First-principles data

chalcopyrite ZGP [I-42d, no. 122], neutral Zn-on-Ge antisite, 32-atom cell, from the pure elements | PET-OMat-S+D3(BJ) (machine-learned potential) | formation energy: 1.1 eV
GaSi2N2 [P-3m1] | r²SCAN+rVV10 | least plasma energy over polarisations: 0.40 eV | share of sunlight that a flat surface absorbs: 35 % | plasmonic quality −ε1/ε2 at 633 nm: 2.87 | reflectance at 633 nm: 69 % | transmittance of daylight through a film 10 nm thick: 80 % | contrast of the reflectance between polarisations at 633 nm: 66 points
BaTa2S4 [Pmm2, no. 25] | r²SCAN+rVV10 with independent particles and HSE06's gap, at long wavelengths | long-wave birefringence by independent particles: 0.448 | long-wave refractive index by independent particles: 3.26
ordered AlP0.5As0.5 [R3m, no. 160], +1% biaxial strain in the (0001) plane, other dimensions held | DFT-PBEsol | static dielectric constant: 11
MgO [Fm-3m], at 4.5 GPa | r²SCAN+D4 | volume: 9 Å³ per atom; vs experiment: MgO (Fm-3m) at ambient pressure: volume 9.34 Å³/atom (diffraction)
Cd2ZnF6 [Immm], at 6 GPa | DFT-PBE (remark: doubtful) | hole mass (harmonic mean over directions): 3.168 m_e
ordered Ga0.25Al0.75As [P-43m, no. 215], on the lattice of InAl3As4 | DFT-HSE06 | calculated band gap: 1.7 eV; vs experiment: unstrained Ga0.25Al0.75As (alloy, F-43m): band gap 2.0 eV (300 K, indirect, Schottky barrier photoresponse)
GeSeS [Cc, no. 9], temperature: 300, bands: hse06, carriers: holes, doping: 19 | phonons at Γ and the response to a field (r²SCAN) | static permittivity, as AMSET was given it: 8.6 | polar phonon's effective energy: 27 meV